Task: estimate the r²SCAN result for ScHfZr2N (P4/mmm).
Answer: optical dielectric constant (real part, 633 nm) 0.26 and dielectric loss factor ε″ at 633 nm wavelength 14

Q: What does r2SCAN+rVV10 give for orthorhombic GaGeSb (Pmma, no. 51)?
A: The mass per unit volume is 5.46 g/cc, the energy relative to the most stable decomposition products is 103 meV per atom, the crystal binding energy relative to isolated atoms is 3.33 eV atom⁻¹ and the DOS(E_F) is 0.12 per eV per atom.

Q: What does r²SCAN give for tetragonal Mg2SrBa3 (P4mm, no. 99) (remark: metallic, and in good metals electrons carry most of the heat)?
A: The Pugh's ductility index (B/G) is 1.35, the v_l is 2.91 km s⁻¹, the transverse sound velocity is 1.77 km s⁻¹, the average sound speed v_avg is 1.96 km s⁻¹, the Debye characteristic temperature is 159 K and the amorphous limit of the lattice thermal conductivity is 0.27 W m⁻¹ K⁻¹.

Q: What does r²SCAN give for orthorhombic SnInLiO4 (Imma, no. 74)?
A: The principal component of the electric field gradient at the lithium site is 0.055 ×10²¹ V/m², the asymmetry parameter η of the Li EFG tensor is 0.90, the Li quadrupolar coupling constant C_Q (absolute value) is 0.053 MHz, the frequency of the uppermost Li NQR line is 0.030 MHz, the principal component of the electric field gradient at the indium site is -7.03 ×10²¹ V/m² and the asymmetry parameter η of the In EFG tensor is 0.91.

Task: estimate the the RPA on the rivals' mixture (on r2SCAN's orbitals) result for TaMoN (P4/nmm).
Answer: energy above the mixture of competing phases (RPA) 7 meV per atom

Q: What does HSE06 give for FeLiSi2O6 pyroxene (P21/c, no. 14)?
A: The calculated energy band gap is 4.06 eV.

Q: What does r2SCAN+rVV10 give for 413 MAX phase AlTi4N3(0001) on top of tetragonal LaCuOSe(101) (remark: this method failed a lab check: work of separation)?
A: The work of separation is 2.47 J m-2.

Q: What does r²SCAN give for tetragonal SrLi4N2 (I41/amd, no. 141)?
A: The electronic part of the relative permittivity (ε_el) is 5.58, the ε_0 − ε_∞ is 6.19, the optical refractive index is 2.36, the linear birefringence is 0.124, the below-bandgap Fresnel reflectance is 0.164 and the electronic polarizability volume is 14.0 Å³ per formula unit.

Q: What does r²SCAN give for Sc6Ni16Ga7 (Fm-3m)?
A: The elastic constant C11 is 232 GPa, the elastic constant C12 is 103 GPa and the elastic constant C44 is 69.1 GPa.

Task: estimate the r²SCAN result for RbY2CuS4 (Cmcm).
Answer: elastic constant C44 27.7 GPa, elastic constant C55 33.0 GPa and elastic constant C66 44.7 GPa

Task: estimate the r2SCAN+D3(BJ) result for VOBr2 (Immm) (spins alternating (001) planes).
Answer: average volume per atom 20.9 Å³/atom

Q: What does r2SCAN+rVV10 give for P63/mmc La(0001) on P42/mnm CrO2(110)?
A: The work of separation is 5.19 J m-2, the shortest nearest-neighbour distance across the interface is 2.20 Å and the contact potential difference (CPD) is -2.68 eV.

Q: What does r2SCAN+U give for monoclinic MnP2O6 (C2/c, no. 15) (T = 600 K)?
A: The median mean free path of heat-carrying phonons is 2.0 nm, the median group velocity of heat-carrying phonons is 2.9 km s⁻¹ and the median relaxation time of heat-carrying phonons is 0.61 ps.

Task: estimate the PBEsol result for monoclinic VCa2AsO7 (Cm, no. 8) (uniaxial strain ∥ [100]: +1%).
Answer: total (electronic + ionic) dielectric constant 9.0

Q: What does DD-r2SCANH give for the point defect Y_Mg in akimotoite (MgSiO3) (on 1 of 8 sublattice sites) (remark: doubtful: the moment doesn't fit the electron count, so bands are partly filled on this k-mesh)?
A: The calculated maximum bandgap in the neighbourhood of the Fermi energy is 8.694 eV, the calculated energy separation between the highest filled and lowest empty states is 0.000 eV, the total magnetization of the cell is 0.750 μ_B and the largest atomic spin magnetic moment is 0.509 μ_B.
Experimentally, undoped MgSiO3 (enstatite, Pbca) has a band gap of 8.8 eV (300 K, normal-incidence specular reflectance).

Q: What does r²SCAN give for tetragonal AlRhFeMn (P-4m2, no. 115)?
A: The occupation n_3p per Al atom is 2.5 and the DOS-weighted average of E − E_F over occupied Al 3p states is -3.72 eV.

Q: What does r²SCAN give for tetragonal In4La3Ca (P4/mmm, no. 123)?
A: The μ_0M_s is 0.022 T and the electron spin polarisation at ε_F is -4 %.

Q: What does r2SCAN+rVV10 give for amorphous Zn0.6Ga0.15Sn0.14In0.11O1.27 (remark: a learned potential made the glass)?
A: The mass density ρ_m is 5.991 g/cc, the modulus of elasticity is 116.785 GPa, the average cation CN is 4.768, the average bond length d_avg is 2.018 Å and the formation energy is -1.713 eV atom⁻¹.

Q: What does HSE06 with spin–orbit coupling give for monoclinic SnHgCu2SeS3 (Cm, no. 8)?
A: The intrinsic Seebeck coefficient along the direction of highest electrical conductivity at 600 K is -365 uV/K, the intrinsic Seebeck coefficient along the direction of highest electrical conductivity at 900 K is -236 uV/K, the Seebeck coeff. (intrinsic, 2nd most conductive direction, 600 K) is -321 uV/K, the Seebeck coeff. (intrinsic, 2nd most conductive direction, 900 K) is -200 uV/K, the zero-doping Seebeck coefficient at 600 K in the third most conductive principal direction is -380 uV/K and the zero-doping Seebeck coefficient at 900 K in the third most conductive principal direction is -237 uV/K.

Task: estimate the r2SCAN+rVV10 result for C28H28Cl6Fe2N4O2S2 (P-1).
Answer: average partial charge on chlorine by Bader partitioning -0.20 e

Task: estimate the r2SCAN+rVV10 result for amorphous Si0.21Sb0.15Te0.64 (remark: a learned potential made the glass).
Answer: c_v (harmonic, 100 K) 0.171 J/(g K), c_v (harmonic, 150 K) 0.196 J/(g K), c_v (harmonic, 200 K) 0.210 J/(g K), c_v (harmonic, 250 K) 0.218 J/(g K), c_v (harmonic, 300 K) 0.223 J/(g K) and c_v (harmonic, 400 K) 0.228 J/(g K)

Task: estimate the r2SCAN+rVV10 result for the (0001) surface of PF3 (P63mc).
Answer: surface energy per unit area 0.18 J m-2

Task: estimate the r2SCAN+rVV10 result for monoclinic Ca3NBr3 (P21/m, no. 11).
Answer: E above hull 22 meV per atom, crystal binding energy relative to isolated atoms 4.19 eV atom⁻¹ and mass per unit volume 3.65 g/cc

Q: What does HSE06+D3 give for orthorhombic Ni2CuBiO6 (Cmmm, no. 65)?
A: The ΔE_f is -0.92 eV atom⁻¹.

Task: estimate the r²SCAN result for TlCrS2 (R3m).
Answer: pressure derivative of the band gap -27.9 meV/GPa, calculated V(dE_g/dV) 1.78 eV, calculated dE_g^dir/d ln V 0.78 eV, d ln M/d ln V 0.35 and bulk modulus B 63.9 GPa

Task: estimate the HSE06 with spin–orbit coupling result for electrons in tetragonal PbCsBr3 (P4/mbm, no. 127).
Answer: maximum power factor divided by relaxation time at 600 K with a Seebeck coefficient magnitude of at least 100 μV/K 5.2 ×10¹⁰ W/(m K² s) and maximum power factor divided by relaxation time at 900 K with a Seebeck coefficient magnitude of at least 100 μV/K 10 ×10¹⁰ W/(m K² s)

Task: estimate the r²SCAN result for cubic GaNiFeMn (F-43m, no. 216).
Answer: a-axis length 5.718 Å, mass per unit volume 8.498 g/cc, mean nearest-neighbour distance 2.476 Å, distance from manganese to the closest atom in its first coordination shell 2.476 Å and d_max from Mn to its first coordination shell 2.476 Å
Experimentally, GaNiFeMn (F-43m) has a = 5.799 Å (powder X-ray diffraction).

Task: estimate the r²SCAN result for triclinic TiHf7O16 (P-1, no. 2) (T = 600 K).
Answer: phonon thermal conductivity along the a axis 3.5 W m⁻¹ K⁻¹, lattice thermal conductivity along the b axis 3.2 W m⁻¹ K⁻¹ and lattice thermal conductivity along [001] 3.0 W m⁻¹ K⁻¹

Task: estimate the r²SCAN result for monoclinic NaGeTeO5 (C2/c, no. 15).
Answer: color coordinate L* 35, a* 1, b* value -11 and metric chroma C*_ab 11

Q: What does r²SCAN give for Ba4SrAl5Sn (P-6m2)?
A: The ħω_p is 2.25 eV, the r.m.s. Fermi speed is 5.62 ×10⁵ m/s, the ρ_0 × λ is 58.6 ×10⁻¹⁶ Ω m², the lowest plasma frequency ω_p is 1.79 eV, the Drude plasma energy (maximum over directions) is 2.45 eV and the resistivity–mean free path product along the best axis is 51.2 ×10⁻¹⁶ Ω m².

Q: What does r²SCAN give for cubic SrSiO3 (Pm-3m, no. 221) (T = 600 K)?
A: The cutoff frequency for 50% of the phonon heat transport is 132 cm⁻¹ and the cutoff frequency for 90% of the phonon heat transport is 454 cm⁻¹.

Q: What does PBEsol give for rhombohedral Zr4Hf3N7 (R3, no. 146)?
A: The density of states N(E) averaged over approximately E_F ± 0.4 eV is 0.328 states/eV per atom.